Lu5CSe4 (#79), using the La5CSe4 cell parameters by HSE06 hybrid DFT => calculated E_gap 0.00 eV
YB2C2 (P4/mbm) by r2SCAN meta-GGA => max. phonon frequency 1339 cm-1, average phonon frequency 593 cm-1, Debye temperature Θ_D based on the mean phonon frequency ⟨ω⟩ 1137 K, largest gap in the vibrational density of states (VDOS) 114 cm-1, zero-point vibrational energy 110.3 meV atom⁻¹, constant-volume specific heat (Cv, 298 K) 0.523 J/g·K [experiment: Debye temperature 680 K (polycrystal, calorimetric, T^3 term of the heat capacity)]
AgInS2 (R-3m) by HSE06 with spin–orbit coupling => undoped electrical conductivity over relaxation time at 600 K 0.0041 ×10¹⁸ per Ω m s, undoped electrical conductivity over relaxation time at 900 K 0.13 ×10¹⁸ per Ω m s
MoFe2 (#227) by r2SCAN meta-GGA => interband contribution to ε_2 at 3 eV 19, interband contribution to ε_2 at 5 eV 9.7
LaAg2Al2 (#139) by DFT (PBEsol) (remark: without LO-TO splitting) => highest optical phonon frequency at Γ 344 cm-1
Ba2MgB3C3O9N3 (#146) by HSE06 hybrid DFT => formation energy -2.00 eV/atom
CuHgGaTe3 (#8) by r2SCAN meta-GGA => magnetic moment 0.00 μB per atom
Sr2LaSbO6 (P21/c), (001) surface, ending in O over O and LaSb and, on the other side, ending in O over 2 Sr, O, 2 O, LaSb, 2 O, O, 2 Sr, O and O by r2SCAN meta-GGA => averaged surface energy E_surf 1.05 J m-2, E − E_VBM of occupied surface states 0.29 eV, energy of the lowest unoccupied surface state below the CBM 1.09 eV, isotropic part of the mean tensile surface stress 0.8 N/m